Simulation summary

Task: estimate the r2SCAN+U result for ScMoF6 (Fm-3m) (remark: has imaginary modes).
Answer: phonon ω_min (imaginary modes negative) -35 cm-1, maximum phonon frequency 669 cm-1 and frequency of the uppermost LO branch as q → 0 663 cm-1

Q: What does r2SCAN give for KHg2(SO3)Cl3 (Cmc21)?
A: The band gap E_g neglecting spin-orbit coupling (r2SCAN) is 3.10 eV.

Q: What does HSE06 give for holes in the valence band of SrSm2Al2O7 (I4/mmm)?
A: The Seebeck coefficient α for a doping density of 1e+18/cm³ at 600 K is 727 μV K⁻¹, the Seebeck coefficient α for a doping density of 1e+19/cm³ at 600 K is 529 μV K⁻¹, the Seebeck coefficient α for a doping density of 1e+20/cm³ at 600 K is 334 μV K⁻¹ and the Seebeck coefficient α for a doping density of 1e+21/cm³ at 600 K is 164 μV K⁻¹.

Task: estimate the DD-r2SCANH result for SrH2PbO2BrCl (Cm).
Answer: calculated bandgap energy 5.64 eV

Q: What does r2SCAN give for Ti3Mn2Hg (P4/mmm)?
A: The bulk modulus is 90 GPa.

Task: estimate the r2SCAN result for Li2AgSn (F-43m).
Answer: absorptive part of the interband relative permittivity at 0.5 eV 31, absorptive part of the interband relative permittivity at 0.75 eV 11, absorptive part of the interband relative permittivity at 1 eV 3.9, absorptive part of the interband relative permittivity at 1.25 eV 2.0, absorptive part of the interband relative permittivity at 1.5 eV 1.3 and absorptive part of the interband relative permittivity at 2 eV 0.67

Task: estimate the r2SCAN with hybrid band edges result for a GaN channel with an a-Si0.7Al0.3N1.23 dielectric (remark: a learned potential made the glass; this method failed a lab check: barrier for electrons).
Answer: conduction band offset of Si0.7Al0.3N1.23 with respect to GaN 1.546 eV

Q: What does HSEsol give for a Pd8Au(100) slab (I4/mmm) (d_slab = 4.1 Å)?
A: The DOS near E_F (about ±0.2 eV) is 1.067 states/eV per atom.

Q: What does HSE06, on the structure from r2SCAN+U give for monoclinic iron(III) phosphate?
A: The clamped-ion dielectric permittivity ε(∞) is 3.08.

Q: What does r2SCAN give for Sr2Pd4GeP3 (P-4m2)?
A: The width of the hyperbolic frequency range is 0.00 eV and the avg. Im ε_inter for λ from 800 to 2500 nm is 31.

Q: What does rev-vdW-DF2 give for HgCdSTe (R3m) (-1% (0001) biaxial strain)?
A: The atomic volume is 31.0 Å³/atom.

Q: What does r2SCAN give for Ti3Ta (Imm2)?
A: The elastic stiffness C11 is 238 GPa, the elastic stiffness C12 is 82.7 GPa, the elastic stiffness C13 is 106 GPa, the elastic stiffness C22 is 207 GPa, the elastic stiffness C23 is 77.6 GPa and the elastic stiffness C33 is 180 GPa.

Q: What does r2SCAN give for Ti4Ni3Ga (R-3m)?
A: The maximum ρλ over the transport axes is 35.4 ×10⁻¹⁶ Ω m².

Q: What does r2SCAN give for MgZn2Al3 (Immm)?
A: The elastic stiffness C44 is 25.8 GPa, the elastic stiffness C55 is 22.2 GPa and the elastic stiffness C66 is 20.9 GPa.

Q: What does r2SCAN+rVV10 give for C8H9CoNO6 (P-1)?
A: The energy above hull (E_hull) is 127 meV per atom, the cohesive energy of the solid is 5.00 eV atom⁻¹ and the crystal density is 2.01 g/cm³.

When GeO2 (rutile, P42/mnm) is measured, the highest zone-centre phonon is 870 cm⁻¹ (single crystal, nonpolarized backscattering Raman).
Q: What does r2SCAN give for germanium oxide (P21/c) (remark: without LO-TO splitting)?
A: The top zone-centre optical mode is 956 cm-1.